Simulation summary

compound & space group & system & functional & volume [Å³ per atom] & measured \\
\hline
Ta2TiMoSi4 & Pmm2 & +0.5% uniaxial strain along [010] & LDA & 14.8 & - \\
Sn2GaAgBa & I4mm & - & PET-OMat-S (machine-learned potential) & 27.4 & - \\
Ba3SiS4O & R3m & 2 GPa & PBEsol+SOC & 25.8 & - \\
PdCaBa & Pmma & - & r²SCAN+rVV10 & 34.2 & - \\
Na2AuCuSe2 & C2/m & - & SevenNet-0 (machine-learned potential) & 26.1 & - \\
Hg6CdZn3S4Te6 & Pm & - & PBEsol & 28.7 & - \\
Ba3Sr2N2S2 & Cm & - & SevenNet-0+D3(BJ) (machine-learned potential) & 28.8 & - \\
ZnNi2Fe2Ta & Imm2 & 1/1 superlattice & MACE-MPA-0 (machine-learned potential) & 12.7 & - \\
Cd3Mg2Te5 & R3m & - & HSE06 & 34.7 & - \\
SnTa3 & Cmcm & - & PBEsol & 18.8 & SnTa3 (Pm-3n): volume 18.36 Å³/atom (diffraction) \\
Ag2Mg2Sr & I4/mmm & - & r2SCAN & 24.9 & - \\
Sc2CuNi5Ge & Cm & - & PBEsol & 13.2 & - \\
AgNaRb2Cl5 & Cmc2_1 & - & r²SCAN+rVV10 & 27.6 & - \\
NaScMnCl6 & P312 & - & r2SCAN & 24.6 & - \\
Zn5SeS4 & P3m1 & - & r²SCAN+rVV10 & 20.0 & - \\
Pt3Rb2Se2S2 & Fmm2 & 1/1 superlattice & PET-OMat-S (machine-learned potential) & 27.8 & - \\